Computed values

crystal & space group & system & theory & remark & result & experiment \\
\hline
InNbO$_{4}$ & C2/m & nickel atom occupying a niobium lattice site & r2SCAN with HSE06 band edges & further charges may be stable & number of unpaired electrons (q = +3) 2; number of unpaired electrons (q = +2) 1; number of unpaired electrons (q = +1) 0.00; number of unpaired electrons (q = -1) 2; number of unpaired electrons (q = -2) 3 & - \\
NbAu$_{2}$(10$\bar{1}$0) on a Sr$_{3}$SiO$_{5}$(110) substrate, lattice match 2 & - & - & r2SCAN+rVV10 & this method failed a lab check: work of separation & work of separation per unit area 1.81 J/m^2 & - \\
BaCa$_{2}$O$_{12}$Y$_{6}$ & P$\bar{6}$ & - & HSE06 & - & calculated energy gap 4.6 eV & - \\
FrI2K & R-3m & - & r²SCAN & - & frequency of the lowest Γ-point optical mode (negative values denote imaginary frequencies) 45.49 cm^-1 & - \\
ScYZn$_{17}$ & R3m & - & r²SCAN & - & maximum ρλ over the transport axes 20.3 ×10⁻¹⁶ Ω m² & - \\
CuPRb$_{2}$S$_{4}$ & Fddd & - & r2SCAN+rVV10 & - & cell volume per atom 26 Å3/atom & - \\
Hg$_{3}$SSe$_{2}$Tl$_{6}$ & C2/m & - & r2SCAN+rVV10 & - & maximum ρλ over the transport axes 269 ×10⁻¹⁶ Ω m² & - \\
CuGa$_{2}$In$_{2}$O$_{8}$Zn & Pm & ε_[010] = +2%, uniaxial & HSE06 & - & magnetic moment per atom 0.1 μ_B/atom & - \\
amorphous Ti73Hf27 oxide & - & - & r2SCAN+rVV10 & a learned potential made the glass & c$_{v}$ (harmonic, 100 K) 0.176 J g⁻¹ K⁻¹; c$_{v}$ (harmonic, 150 K) 0.280 J g⁻¹ K⁻¹; c$_{v}$ (harmonic, 200 K) 0.364 J g⁻¹ K⁻¹; c$_{v}$ (harmonic, 250 K) 0.428 J g⁻¹ K⁻¹; c$_{v}$ (harmonic, 300 K) 0.475 J g⁻¹ K⁻¹; c$_{v}$ (harmonic, 400 K) 0.536 J g⁻¹ K⁻¹ & - \\
RhCu5Ir3 & Imm2 & - & MACE-MPA-0 (machine-learned potential) & - & frequency of the lowest Γ-point optical mode (negative values denote imaginary frequencies) 87.86 cm^-1 & - \\
Al$_{2}$La$_{2}$O & Fd$\bar{3}$m & - & r²SCAN & - & ρ$_{calc}$ 5.55 g/cm^3; formation energy with respect to competing phases 68 meV/atom; crystal binding energy relative to isolated atoms 5.08 eV atom⁻¹; total density of states (TDOS) at E$_{F}$ 0.54 per eV per atom & - \\
CNbTa & P3m1 & - & r²SCAN & - & Fermi-level DOS including spin-orbit effects 0.22 per eV per atom; cohesive energy per atom with spin-orbit coupling (SOC) 7.81 eV atom⁻¹ & - \\
Ta2NbMo & P4/mmm & - & r²SCAN & - & unscreened intraband plasma energy 7.91 eV; lowest unscreened intraband plasma energy over electric-field directions 7.65 eV; energy of the lowest-lying plasmon 11.41 eV; plasmonic quality factor −ε$_{1}$/ε$_{2}$ at 633 nm 0.16; absorptance averaged over the solar spectrum in the opaque limit 34 %; daylight transmittance of a 10 nm film 25 % & - \\
S$_{3}$Sr & Aea2 & - & r²SCAN & - & ρ$_{calc}$ 3.03 g/cm^3; formation energy with respect to competing phases 32 meV/atom; crystal binding energy relative to isolated atoms 3.86 eV atom⁻¹ & - \\
C$_{9}$H$_{12}$N$_{2}$O$_{2}$S & P2$_{1}$ & - & r2SCAN+rVV10 & - & energy above the convex hull 195 meV/atom; crystal binding energy relative to isolated atoms 4.66 eV atom⁻¹; ρ$_{calc}$ 1.49 g/cm^3 & - \\
Na3ScNp2S6 & C2/m & - & r2SCAN shifted to the HSE06 gap & - & zero-frequency electronic refractive index 2.53; high-frequency dielectric constant ε$_{∞}$ 6.42; real part of the complex refractive index at 589 nm 2.70; double refraction at long wavelengths 0.512; 589 nm birefringence 0.584; direct-transition absorption onset at α = 1 × 10⁴ cm⁻¹ 1.66 eV & - \\
CeNp$_{5}$P$_{6}$ & C2/m & - & r²SCAN & - & cerium site moment -0.81 μB & - \\
Be$_{4}$LiP$_{3}$ & I4mm & - & r²SCAN & - & magnetic moment per atom 0.0 μ_B/atom & - \\
AlCaSiZn$_{2}$ & - & (100) film, ~12 Å thick ({100} of the parent tetragonal lattice) & GGA-PBEsol & - & work function 4.0 eV & - \\
kappa-AlCFe$_{3}$ & - & - & GGA-PBEsol & the magnetic order is undecided & magnetic moment per atom 0.3 μ_B/atom & - \\
Zn4Si & I-42m & - & GGA-PBEsol & without LO-TO splitting & highest phonon wavenumber at q = 0 (without LO–TO splitting) 323 cm^-1 & - \\
B4ReTh & Cmmm & - & r²SCAN & - & avg. Bader vol. (Th) 17.9 Å³; avg. Bader vol. (Re) 14.9 Å³; avg. Bader vol. (B) 8.5 Å³ & - \\
LaInO$_{3}$(001) on a PbZrO$_{3}$(100) substrate & - & - & r2SCAN+rVV10 & - & work of separation per unit area 1.00 J/m^2; closest atomic contact across the interface 2.12 Å; dipole-induced potential shift at the interface -0.529 eV & - \\
PtSi & R-3m & - & r²SCAN & - & cell volume per atom 16 Å3/atom & PtSi (Pnma): volume = 14.95 Å³/atom (diffraction) \\